DFT results

HSE run on orthorhombic Sn3Br2Cl4 [Amm2] finished: computed least direct gap = 3.47 eV, computed band gap with spin-orbit coupling = 3.30 eV
HSE run on orthorhombic LiGe2N3 [Cmc21] finished: computed least direct gap = 4.41 eV [lab value: band gap 4.16 eV]
HSE run on monoclinic HgBO2 [C2] finished: computed least direct gap = 4.21 eV, density = 5.65 g/cm³
HSE run on K2PtAs2 [Pnma] finished: computed least direct gap = 2.15 eV
HSE run on orthorhombic K2LiAlN2 [Ibam] finished: computed least direct gap = 3.39 eV
PBE0 run on monoclinic MgP2O6 (magnesium metaphosphate) [C2/c] finished: computed least direct gap = 8.64 eV, density = 2.82 g/cm³, energy above competing phases = -36 meV/atom [lab value: MgP2O6 (amorphous): density 2.43 g/cm³ (melt-quenched glass)]
HSE run on BaGa2SnSe6 [P1] finished: computed least direct gap = 2.17 eV [lab value: BaGa2SnSe6 (trigonal, R3): band gap 1.95 eV]
HSE run on rhombohedral K2SiB6P [R-3m] finished: computed least direct gap = 3.63 eV
r2SCAN+rVV10 run on tetragonal Rb3Mn2Cl7 [I4/mmm] finished: computed least direct gap = 3.72 eV
HSE run on orthorhombic BaCaPb [Pnma] finished: computed least direct gap = 0.65 eV
r2SCANh run on orthorhombic TlGaO2 [Ima2] finished: computed least direct gap = 3.48 eV, computed band gap with spin-orbit coupling = 3.14 eV, density = 8.14 g/cm³, energy above competing phases = -16 meV/atom
HSE run on monoclinic BiThO2F3 [P21/m] finished: computed least direct gap = 4.88 eV, computed band gap with spin-orbit coupling = 4.37 eV
HSE run on rhombohedral MgCrF6 [R-3] finished: computed least direct gap = 3.29 eV
HSE06+D3 run on orthorhombic BPS4 (boron thiophosphate) [I222] finished: computed least direct gap = 3.39 eV, density = 2.25 g/cm³, energy above competing phases = -43 meV/atom [lab value: density 1.98 g/cm³ (α, orthorhombic, experimental, not X-ray); BPS4 (alloy, Ibam): band gap 3.3 eV (UV-vis-NIR spectroscopy)]
HSE run on triclinic Li2ZnB2O5 [P1] finished: computed least direct gap = 5.68 eV, density = 3.04 g/cm³
HSE run on orthorhombic Na2Te2 (disodium ditelluride) [Pbam] finished: computed least direct gap = 0.78 eV
HSE run on tetragonal SrHI (strontium hydride iodide) [P4/nmm] finished: computed least direct gap = 4.45 eV
HSE run on monoclinic ZnSO4·H2O [C2/c] finished: computed least direct gap = 6.63 eV
r2SCAN+rVV10 run on rhombohedral ThUO2N2 [R-3m] finished: computed least direct gap = 1.35 eV
r2SCAN+rVV10 run on K2Mg(CO3)2 [P-3m1] finished: computed least direct gap = 4.61 eV
HSEsol run on NbS2Cl2 [C2/m] finished: computed least direct gap = 2.52 eV, density = 3.28 g/cm³ [lab value: density 3.45 g/cm³ (monoclinic, X-ray density)]
HSE run on hexagonal GST147 finished: computed least direct gap = 0.40 eV
HSE run on tetragonal BaGeN2 [I-42d] finished: computed least direct gap = 3.98 eV
HSE run on tetragonal Cs2BaF4 [I-42d] finished: computed least direct gap = 8.13 eV, density = 5.09 g/cm³, energy above competing phases = 76 meV/atom